According to r²SCAN+rVV10, amorphous Sn76Si24 oxide (remark: a learned potential made the glass; this method failed its lab check; its conductivities tend to be low) has a Allen-Feldman thermal conductivity (600 K) of 0.761 W/(m K). At the r2SCAN level, orthorhombic Mg<sub>6</sub>In<sub>5</sub>Bi (Immm) shows a reflectance (450 nm) of 79 %, a reflectance (550 nm) of 78 %, a reflectance (633 nm) of 78 % and a reflectance (650 nm) of 78 %. According to r²SCAN+rVV10, monoclinic Ba<sub>2</sub>N<sub>2</sub>I (C2/c) has a calculated band gap with spin-orbit coupling of 0.00 eV. According to r²SCAN+rVV10, hexagonal LaInS<sub>2</sub> (P6<sub>3</sub>/mmc) has an electron density of states mass of 1.2 m_e, an effective density of conduction states at 300 K of 3.1e+19 per cm³, a distance to the next conduction band of 0.23 eV, a hole mass of 0.42 m_e, a hole density of states mass of 0.43 m_e and an effective density of valence states at 300 K of 7.2e+18 per cm³. According to r2SCAN, monoclinic Mg<sub>2</sub>RhSi<sub>2</sub> (C2/m) has an elastic constant (C46) of 1.3 GPa. At the r²SCAN with HSE06 band edges level, interstitial Mg in monoclinic ordered Mg<sub>0.125</sub>Zn<sub>0.875</sub>O (Cm) (under the most favorable growth conditions for the defect) (remark: further charges may be stable) shows a formation energy with Fermi level at valence band top (charge +2) of -1.72 eV, a formation energy with Fermi level at valence band top (charge +1) of 0.92 eV and a formation energy with Fermi level at valence band top (charge 0) of 3.69 eV. At the r2SCAN level, Ca6CBi2 (P4/mmm) shows a shear modulus of 34 GPa and a Young's modulus of 78 GPa. At the r²SCAN+U level, monoclinic Bi<sub>2</sub>V<sub>2</sub>O<sub>7</sub> (Cc) shows a calculated least direct gap of 0.85 eV. At the r²SCAN with HSE06 band edges level, Cl substituting for O in triclinic WSb<sub>2</sub>O<sub>6</sub> (P-1) (Wyckoff position 2i (0.31, 0.12, 0.44)) (remark: further charges may be stable) shows a transition level above valence band (+1/0) of 2.43 eV and a transition level below conduction band (+1/0) of 0.01 eV. At the LDA level, a sheet of monoclinic SnMoS<sub>3</sub>Se (C2/m) (layer count 1) (remark: doubtful) shows a work function of 5.82 eV. According to DD-r²SCANH with spin-orbit coupling, tetragonal NaI<sub>3</sub>O<sub>8</sub> (P-4) has a calculated band gap of 5.69 eV. According to r²SCAN+rVV10, HfSi<sub>2</sub>(021) covered by Zr<sub>5</sub>Si<sub>3</sub>(10-10) has a work of separation of 3.21 J/m², a shortest distance across of 2.48 Å and a contact potential of -1.25 eV. At the PET-OMat-S (machine-learned potential) level, CuAu-ordered CuInS2 (P-4m2) (+1% uniaxial strain along [110]) shows a volume of 21.8 Å³/atom. As measured, unstrained CuInS2 (I-42d) has a volume of 21.04 Å³/atom (diffraction). According to PET-OMAD-S (machine-learned potential), KSiH3 (P21/m) has a volume of 15.0 Å³/atom. When KSiH3 (Pnma) is measured, the volume is 16.26 Å³/atom (diffraction). According to r2SCAN, LaNiRhGaSn (P4/nmm) has a reflectance (450 nm) of 49 %, a reflectance (550 nm) of 53 %, a reflectance (633 nm) of 53 % and a reflectance (650 nm) of 53 %. According to rVV10, Re2S3Te (Pm) has a density of states within about 0.2 eV of the Fermi level of 0.323 states/eV per atom, a shear modulus (Hill average) of 23.20 GPa, a Young's modulus (Hill average) of 60.45 GPa and a Poisson's ratio (Hill average) of 0.302. According to r2SCAN, triclinic VMo<sub>6</sub>Se<sub>8</sub> (P1) has a net moment of 0.00 μB/atom. At the r2SCAN level, CaBiO(PO4) (P21/c) shows a density of 5.06 g/cm³, an energy above competing phases of 23 meV/atom and a cohesive energy of 5.22 eV/atom. According to r2SCAN, CaZn3Ga2 (C2/m) has an absorption of a small sphere in water (400 to 700 nm) of 12 μm²/μm³ and an absorption of a small sphere in water (700 to 1350 nm) of 4.4 μm²/μm³. At the CCSD(T) embedded in RPA+ level, diffusion of the Ga<sub>Al</sub>-Va<sub>Al</sub> complex in θ-alumina (triply negative) (remark: r2SCAN's value in the smaller cell, where this and the later corrections are taken, differs from the larger cell's by 0.20 eV; this method missed its lab check) shows a migration barrier (along [0 1 0]) of 2.65 eV. According to r²SCAN+U, triclinic Cr<sub>3</sub>(P<sub>2</sub>O<sub>7</sub>)<sub>2</sub> (P-1) has a mean electron mass of 6.60 m_e. At the r2SCAN level, triclinic Zr<sub>7</sub>O<sub>11</sub>N<sub>2</sub> (P1) shows an energy of formation of -3.37 eV/atom. At the r2SCAN level, tetragonal KTl(SeH)<sub>2</sub> (I4/m) shows an electrons per atom (filled shells, K 3p) of 6.0, a band centre from the valence band top (filled shells, K 3p) of -13.57 eV, an electrons per atom (filled shells, Tl 6s) of 1.9, a band centre from the valence band top (filled shells, Tl 6s) of -4.30 eV, an electrons per atom (filled shells, Tl 6p) of 1.0 and an electrons per atom (filled shells, H 1s) of 0.6. At the r2SCAN level, orthorhombic Sc<sub>2</sub>Mn<sub>3</sub>Fe (Cmcm) shows a field gradient Vzz (Sc) of -1.11 ×10²¹ V/m², a field gradient's asymmetry (Sc) of 0.56, a quadrupole coupling size (Sc) of 5.93 MHz, a highest NQR line (Sc) of 1.23 MHz, a field gradient Vzz (Fe) of 8.14 ×10²¹ V/m² and a field gradient's asymmetry (Fe) of 0.75.